## Ca3Al2Si3O12 (space group Ia-3d)
PBE+D3 results
compressional wave velocity vp: 9.09 km s⁻¹
transverse acoustic velocity: 5.33 km s⁻¹
Debye temperature: 804 K
observed: longitudinal speed of sound = 9.331 km/s (295 K, Voigt-Reuss-Hill average of measured elastic constants), transverse speed of sound = 5.5 km/s (from the shear modulus), Debye temperature = 819 K (298 K, from elastic constants)

## hcp osmium
r²SCAN+rVV10 results
compressional wave velocity vp: 6.03 km s⁻¹
transverse acoustic velocity: 3.56 km s⁻¹
Debye temperature: 488 K
observed: longitudinal speed of sound = 5.75 km/s (polycrystal, 293 K), transverse speed of sound = 3340 m/s (hcp), Debye temperature = 500 K (hexagonal)

## ytterbium (space group #225)
OFR2 results
compressional wave velocity vp: 2.14 km s⁻¹
transverse acoustic velocity: 1.22 km s⁻¹
Debye temperature: 113 K
observed: Yb (fcc, Fm-3m): longitudinal speed of sound = 1820 m/s; Yb (α, P63/mmc): Debye temperature = 118 K (from elastic constants, at 0 K)